{"formula": "GaAlO3", "sg": "R3m", "case": "+0.5% biaxial strain in the (0001) plane", "xc": "DFT-LDA", "remark": "doubtful: it relaxed to a cell whose proportions differ from the given one's by over 8%", "computed lowest direct bandgap [eV]": 2.870, "lab value": "GaAlO3 (alloy, R-3c): band gap = 6.45 eV (film, XPS energy-loss onset)"}
{"formula": "B2AsSb", "sg": "P-4m2, No. 115", "case": "+1% (100) biaxial strain", "xc": "MS2", "computed lowest direct bandgap [eV]": 1.033}
{"formula": "zinc blende AlAs", "case": "uniaxial strain ε = -1% along [001]", "xc": "PBE0", "computed lowest direct bandgap [eV]": 3.522, "lab value": "unstrained AlAs (zincblende, F-43m): smallest direct gap = 3.03 eV (300 K, excitonic gap, photoluminescence)"}
{"formula": "zinc blende InP", "xc": "HSE06@PBE", "computed lowest direct bandgap [eV]": 1.347, "lab value": "band gap = 1.35 eV (300 K)"}